Crystal, Symmetry, Case, Theory, Volume [A^3/atom], lab value
Lu3AlS6, "Ia-3, #206", -, r2SCAN meta-GGA, 22.3, -
ScTiRuRh, "P4mm, #99", -, r2SCAN meta-GGA, 15.5, -
Na2AgCrCl6, "P2_1/c, #14", -, r2SCAN+U, 21.9, -
Y3FeIn2Al3, "P-62m, #189", -, r2SCAN meta-GGA, 21.8, -
Ti6O, "P-31m, #162", uniaxially strained by +1% along [11-20], HSE06 hybrid DFT, 15.1, unstrained Ti6O (P-31m): volume 15.43 Å³/atom (diffraction)
SrCuCrAs2, "F222, #22", -, GGA-PBEsol, 19.4, -
B2NAs, "P-4m2, #115", P = 7.5 GPa, PET-MAD-S 1.6 (machine-learned potential), 9.3, -
Cu2CdSiSSe3, Cm, -1.6% uniaxial strain along [100], r2SCAN meta-GGA, 21.4, -
Ga2Al4O9, "P-3c1, #165", -, r2SCAN meta-GGA, 8.9, -
CaAg2S4, "I4_1/a, #88", -, r2SCAN meta-GGA, 21.3, -
Ba4PCl5, "Immm, #71", -, vdW-DF-C09, 34.3, -
La7Ti4OsO21, "P-3c1, #165", -, r2SCAN+U, 12.5, -
Ge2TeS6, Cc, -, r2SCAN+rVV10, 25.4, -
Y2Sc3Sb2, "C2/m, #12", -, r2SCAN+rVV10, 26.0, -
AuAsO4, C2/c, -, r2SCAN+U, 15.3, -
SrPd4Au2, "I4/mmm, #139", -, r2SCAN meta-GGA, 18.3, -